## Cs₄HSeCl (I4mm, No. 107)
r²SCAN+rVV10 results
formation energy: -1.26 eV/atom

## Cs₆PbF₈ (R-3, No. 148)
r²SCAN results
formation energy: -2.77 eV/atom

## Li2FeF4 (P21/c)
r²SCAN+U results
formation energy: -2.87 eV/atom

## HgBeSe₂ (P4₂/m, No. 84)
r²SCAN+rVV10 results
formation energy: -0.49 eV/atom

## Cd₂TaAlB₈ (P6/mmm, No. 191)
GGA-PBEsol results
formation energy: 0.02 eV/atom

## LaZn₄ (I4/mmm, No. 139)
GGA-PBEsol results
formation energy: -0.27 eV/atom
measured: LaZn4 (Cmcm): formation enthalpy = -162 kJ/mol, or -0.336 eV per atom (at 298 K, by solution calorimetry in tin)

## K₄NpPu₃O₁₂ (C2/m, No. 12)
r²SCAN+U results
formation energy: -2.84 eV/atom

## Co2B (I4/mcm)
r²SCAN+D3 results
formation energy: -0.20 eV/atom

## Mg₂Cu₃Zn (P4₃32, No. 212)
r²SCAN results
formation energy: -0.18 eV/atom

## Cr(BF₄)F₂ (P2/c, No. 13)
r²SCAN+U results
formation energy: -2.99 eV/atom

## Ca3Ta2O3Te4 (P63)
SevenNet-l3i5 (machine-learned potential) results
formation energy: -1.71 eV/atom

## Ga₂₃Si₂As₁₂P₁₁ (P3m1, No. 156)
HSE results
formation energy: -0.43 eV/atom